Simulation summary

BiGaMg in #156 was studied in HSE06, where its calculated bandgap equals 0.00 eV. Within r²SCAN, Pd2HfY in #166 is found to have a calculated bandgap of 0.00 eV. Ca3Cd2O5 in Immm was studied in HSE06, where its calculated bandgap equals 2.81 eV. tungsten trioxide in #113 was studied in GW (G0W0@r²SCAN), where its calculated bandgap equals 2.75 eV. In experiments on WO3 (phase not stated), the band gap is 2.8 eV (indirect, approximate). Within r²SCAN, aluminum monoxycarbide in #26 is found to have a calculated bandgap of 2.99 eV. RhNiBaAs2 in #119 was studied in r²SCAN, where its calculated bandgap equals 0.00 eV. Within HSE06, Mg5Hg2S4Se3 in #160 is found to have a calculated bandgap of 1.24 eV. Within HSE06, In3Sb5O12 in #217 is found to have a calculated bandgap of 3.55 eV. K3As in P63/mmc (on the lattice of K3P) was studied in BEEF-vdW, where its calculated bandgap equals 0.17 eV. X2-Y2SiO5 in C2/c was studied in HSE06, where its calculated bandgap equals 6.58 eV. Experimentally, it has an optical gap of 6.69 eV (8 K). Within HSE06, Ca2CuF6 in P42/mnm is found to have a calculated bandgap of 4.48 eV. Within r²SCAN, Be3ZnRbF9 in #188 is found to have a calculated bandgap of 7.03 eV.